Values from experiment

According to lab measurements, CuAsS (Pna21, 12 atoms per cell, diffraction) has a unit-cell volume of 232 Å³.
According to lab measurements, CrPt3 (Pm-3m, Z = 1, diffraction) has a unit-cell volume of 58 Å³.